Simulation summary

[DFT (LDA)] BaZn2WN4 (I-42m): theoretical band-gap energy = 1.35 eV
[r²SCAN+rVV10] ZnSb (zinc monoantimonide) (P4/nmm, no. 129): net spin moment = 0.00 Bohr magnetons per atom
[DFT (PBE)] ScInN2 (P-4m2): electron effective mass m* = 0.26 m0
[DFT (r2SCAN)] Na7Lu8PdS16 (Cm, no. 8): net spin moment = 0.00 Bohr magnetons per atom
[DFT (r2SCAN)] Ruddlesden-Popper SrGd2Al2O7: density ρ = 6.96 g/cm^3, signed distance to the hull of all other phases (positive above) = -16 meV/atom, cohesive energy Ec = 6.59 eV per atom
[DFT (PBEsol)] sinoite (disilicon dinitride oxide): cell volume per atom = 12.0 Å³/atom [experiment: volume = 11.82 Å³/atom (diffraction)]
[HSE06+D3] TlVO3 (thallium metavanadate) (R-3, no. 148): theoretical band-gap energy = 2.12 eV
[the Bethe-Salpeter equation (on r²SCAN's bands)] Rb4AuCl3 (P4/mmm, no. 123): Eb^BSE (lowest singlet exciton) = 1.009 eV, first bright exciton energy above S1 = 0.000 meV, total oscillator strength of the first bright excitonic transition = 2.05 per nm³, f_osc (first bright exciton, optimal polarization) = 6.1 per nm³, singlet–triplet exchange splitting of the lowest exciton = 605.1 meV
[DFT (r2SCAN)] (010) In2ScAlN4 surface (Cm, no. 8), 3.4 Å film (remark: doubtful: it includes the strain energy of another functional's geometry): surface energy = 1.33 J/m²
[DFT (PBE)] TiW4C5 (R-3m, no. 166): density ρ = 13.54 g/cm^3, signed distance to the hull of all other phases (positive above) = 14 meV/atom, cohesive energy Ec = 8.09 eV per atom, density of states at the Fermi energy = 0.21 per eV per atom
[HSEsol] Ba2SbTaO6 (Fm-3m): theoretical lowest direct bandgap = 2.570 eV
[PET-OMat, quasi-harmonic to first order, on a structure that the potential relaxed and DFT didn't] TbTa4C5 (R-3m, no. 166): αL (directional avg., 300 K, ML potential) = 6.9 ×10⁻⁶ K⁻¹, linear thermal expansion coefficient along the a axis at 300 K from a machine-learning potential = 5.6 ×10⁻⁶ K⁻¹, b-axis CTE at 300 K (ML potential) = 5.6 ×10⁻⁶ K⁻¹
[HSE06@PBE] Sr2ZnN2 (I4/mmm, no. 139), +2.25% biaxial strain in the (001) plane: theoretical band-gap energy = 1.76 eV
[r²SCAN+rVV10] chalcopyrite beryllium silicon nitride: density ρ = 3.26 g/cm^3, signed distance to the hull of all other phases (positive above) = -148 meV/atom, cohesive energy Ec = 6.03 eV per atom [experiment: BeSiN2 (wurtzite, P63mc): density = 3.24 g/cm³ (calculated from lattice parameters, X-ray)]
[r²SCAN+U+rVV10] Cs2Co2O5 (R32, no. 155): enthalpy of formation = -1.19 eV per atom
[DFT (r2SCAN)] ordered LuCd0.5Zn0.5 (Fm-3m, no. 225): lowest principal value of ρe-ph at 300 K from the r2SCAN functional = 17.65 μΩ-cm, maximum-to-minimum directional resistivity ratio from the r²SCAN functional = 1, phonon-limited electrical resistivity at 77 K from the Ziman formula = 3.50 μΩ-cm, temperature coefficient of the phonon-limited resistivity at 300 K in r2SCAN = 0.35 % per K, Drude momentum relaxation time at T = 300 K calculated with r²SCAN = 10.6 fs, ħω_p (r²SCAN) = 5.11 eV